Simulation summary

At the HSE06@PBE level, MgGeO<sub>3</sub> ilmenite shows a calculated smallest direct gap of 5.827 eV. Experimentally, MgGeO3 (Pbca) has an optical gap of 5.68 eV (polycrystal, 295 K, diffuse reflectance).

According to TASK, NaInO<sub>2</sub> [#166] has a calculated smallest direct gap of 3.899 eV. When it is measured, the band gap is 3.9 eV (rhombohedral delafossite, powder, diffuse reflectance spectroscopy).

According to PBE0, delafossite LaCuO2 [R-3m] has a calculated smallest direct gap of 4.669 eV.

According to GW (G0W0@PBE), wurtzite BP [#186] (+2% biaxial strain in the (0001) plane) has a calculated smallest direct gap of 3.487 eV. In the lab, BP (F-43m) shows a smallest direct gap of 4.25 eV (film, photo- and electroreflectance).

At the GW (G0W0@PBEsol) level, zinc-blende AlAs [F-43m] (-3.6% uniaxial strain along [110], other dimensions held) shows a calculated smallest direct gap of 2.920 eV. In experiments on unstrained AlAs (zincblende, F-43m), the smallest direct gap is 3.14 eV (300 K, transmission).

At the HSEsol level, NaZnP(100) surface [#129] (10.0 Å film) shows a calculated smallest direct gap of 1.288 eV.

According to optB88-vdW, InGa<sub>3</sub>P<sub>3</sub>As [#8] has a calculated smallest direct gap of 0.577 eV.

At the HSE03 level, GaAs (+2.4% biaxial strain in the (001) plane) shows a calculated smallest direct gap of 0.846 eV. In experiments on unstrained GaAs (cubic, F-43m), the band gap is 1.42 eV (direct).